First-principles data

Within r2SCAN+rVV10, orthorhombic GeAsSe (space group Pnna) is found to have a gap slope with pressure of -76.2 meV/GPa, a theoretical gap slope with log volume of 1.72 eV, a theoretical least direct gap slope with log volume of 2.85 eV and a hydrostatic bulk modulus of 22.5 GPa.
Within DFT-r2SCAN, monoclinic TaSi3Ge4 (space group Pm) is found to have a volume of 22.6 Å³ per atom.
Within DFT-r2SCAN, orthorhombic BaGa4O7 (space group Pmn21) is found to have a mean linear thermal expansion at 300 K of 7.1 ppm/K, a mean linear thermal expansion from 300 to 1000 K of 8.3 ppm/K, a fully quasi harmonic thermal expansion at 300 K of 7.3 ppm/K, a mean Gruneisen parameter at 300 K of 0.39, a thermal pressure at 300 K of 0.84 MPa/K and a zero point swelling of 0.58 % of volume.
tetragonal ScHfZrIn (space group P4/nmm) was studied in DFT-r2SCAN, where its states at Fermi level with spin-orbit coupling equals 0.87 per eV per atom.
Within DFT-r2SCAN, neutral V_{Y} in monoclinic Y2Mo3Si4 (space group P21/c) (Y-rich) is found to have a unrelaxed formation energy of 4.02 eV and a change of net moment of 0.0 μB.
β-mercuric iodide (at 1 GPa) was studied in HSE06+D3, where its volume equals 38.3 Å³ per atom. In the lab, HgI2 (Cmc21) at ambient pressure shows a volume of 40.75 Å³/atom (diffraction).
Within r2SCAN+U, cubic Ra2TaMoO6 (space group Fm-3m) is found to have an energy above hull of 0.0 meV/atom, a density of 9.50 g/cm³ and a formation energy with spin-orbit coupling of -3.011 eV/atom.
Within r2SCAN+U, monoclinic Cs3U2Ge2O11 (space group P21/c) is found to have a net spin moment (with spin-orbit coupling) of 0.94 μB per formula unit.
Se_{Cl} in monoclinic Cd2AsCl2 (space group P21/c) (site 4e at 0.42 0.2 0.92, in the growth that favours it most) was studied in r2SCAN+rVV10 with HSE06 band edges, where its formation energy with Fermi level in mid gap equals 0.22 eV.
Within DFT-r2SCAN, the (010) facet of monoclinic BaSr3Zr4O12 (space group Pm) (terminated by Sr2O2 over 2 O and, on the other side, terminated by 2 O over 2 Zr) is found to have a mean surface energy of 1.23 J/m², a filled surface states above valence top of 0.77 eV and a mean tensile surface stress averaged over directions of 0.8 N/m.
rhombohedral Hg3HfO2F6 (space group R-3m) was studied in r2SCAN+rVV10, where its mean electron mass equals 0.36 electron masses.
P-4m2 AlInAs2(100) [zincblende (110)] on Fm-3m LaP(100) was studied in r2SCAN+rVV10, where its work of separation equals 0.69 J/m², its shortest distance across equals 2.40 Å and its interface dipole equals 0.49 eV.
The (010) facet of orthorhombic ScH2Br (space group Pca21) was studied in DFT-r2SCAN, where its surface energy equals 0.03 J/m².
orthorhombic Fe3Co (space group Immm) was studied in DFT-PBEsol, where its net moment equals 2.29 μB per atom. Experiment gives Fe0.75Co0.25 (alloy, Im-3m) a saturation moment per atom of 2.45 μB (magnetization).
monoclinic GaAl(PO4)2 (space group C2) was studied in DFT-r2SCAN, where its elastic constant (C11) equals 40.6 GPa, its elastic constant (C12) equals 9.5 GPa, its elastic constant (C13) equals 1.3 GPa, its elastic constant (C22) equals 38.5 GPa, its elastic constant (C23) equals 0.8 GPa and its elastic constant (C33) equals 37.3 GPa.
Within DFT-r2SCAN, monoclinic CoRhAs2P2 (space group Pc) is found to have an onset of strong absorption (10 per μm) of 1.105 eV, a reflectance at 589 nm of 47.70 %, a refractive index at 589 nm of 4.937, a refractive index at 193 nm of 1.516 and an extinction coefficient at 193 nm of 2.544.
Mn3Al2Si3O12 (space group Ia-3d) was studied in r2SCAN+U, where its elastic constant (C11) equals 309 GPa, its elastic constant (C12) equals 113 GPa and its elastic constant (C44) equals 93.1 GPa. As measured, it has a C11 of 309.5 GPa (spessartite, garnet, single crystal, 298 K, 95 mol% spessartite), a C12 of 113.5 GPa (spessartite, garnet, single crystal, 298 K, 95 mol% spessartite) and a C44 of 95.2 GPa (spessartite, garnet, single crystal, 298 K, 95 mol% spessartite).
Within DFT-HSE06, monoclinic TlBaMnCl5 (space group C2/c) is found to have a sizes of the largest moments within atomic spheres (Mn) of 4.36 μB.
tetragonal PbSn2ZnTe4 (space group P4mm) (at 4 GPa) was studied in DFT-r2SCAN, where its density of states within about 0.2 eV of the Fermi level equals 0.187 states/eV per atom.
Within DFT-PBEsol, tetragonal RuIn3 (space group P42/mnm) (-0.5% uniaxial strain along [100]) is found to have an energy relative to the unstrained cell of 0.231 meV/atom and a uniaxial stress, positive in tension of -0.617 GPa.
Neutral Y_{La} (site 5 of 5) in tetragonal La12Y3Sc (space group P4/mmm) (32-atom cell) was studied in DFT-r2SCAN, where its density of states within about 0.4 eV of the Fermi level equals 1.442 states/eV per atom.
Within MACE-MPA-0 (machine-learned potential), tetragonal Cd4S3Se (space group I4/mmm) (+1% uniaxial strain along [100]) is found to have an energy relative to the unstrained cell of 0.553 meV/atom and a uniaxial stress, positive in tension of 0.815 GPa.
trigonal KRuIrO6 (space group P312) was studied in DFT-r2SCAN, where its electron density of states mass equals 6.8 m_e, its effective density of conduction states at 300 K equals 4.4e+20 per cm³, its distance to the next conduction band of its spin equals 0.24 eV, its distance to the conduction bottom of the other spin equals 0.42 eV, its hole mass equals 0.96 m_e and its hole density of states mass equals 1.7 m_e.
orthorhombic Rh3CuAl4 (space group Pmmm) was studied in DFT-r2SCAN, where its interband ε2 (3 eV) equals 7.3 and its interband ε2 (5 eV) equals 6.7.
Within DFT-r2SCAN, monoclinic PZT 75/25 (space group Cm) is found to have an electron mass (at 22° from [101]) of 0.87 m_e, an electron mass (along b) of 0.92 m_e and an electron mass (at 29° from [10−1]) of 1.1 m_e.
tetragonal LiCuInAlSe4 (space group I-4) was studied in PBEsol+D3, where its energy of formation equals -0.73 eV per atom.
Within r2SCAN+rVV10, amorphous 68Ga2O3–32In2O3 (mol%) (remark: a learned potential made the glass) is found to have a density of 5.84 g/cm³.
Within DFT-r2SCAN, the (311) surface of YbRh2 (space group Fd-3m) (ending in half a plane of Rh over Yb) is found to have a moment within spheres of topmost atoms (Yb) of 0.30 μB.
Within DFT-r2SCAN, triclinic Mg2In3Bi (space group P-1) is found to have an energy of formation of -0.10 eV per atom.
hexagonal YHCl2 (space group P63/mmc) was studied in r2SCAN+rVV10, where its distance to the next valence band equals 0.23 eV.
hexagonal Nb4InC2Se (space group P-6m2) was studied in DFT-r2SCAN, where its nearest neighbours (Nb–C) equals 2.19 Å, its nearest neighbours (Nb–Se) equals 2.71 Å and its nearest neighbours (Nb–In) equals 3.04 Å.
Within r2SCAN+rVV10, cubic Sr12Bi4PN3 (space group Im-3m) is found to have a field gradient's asymmetry (N) of 0.00, a quadrupole coupling size (N) of 0.872 MHz and a highest NQR line (N) of 0.654 MHz.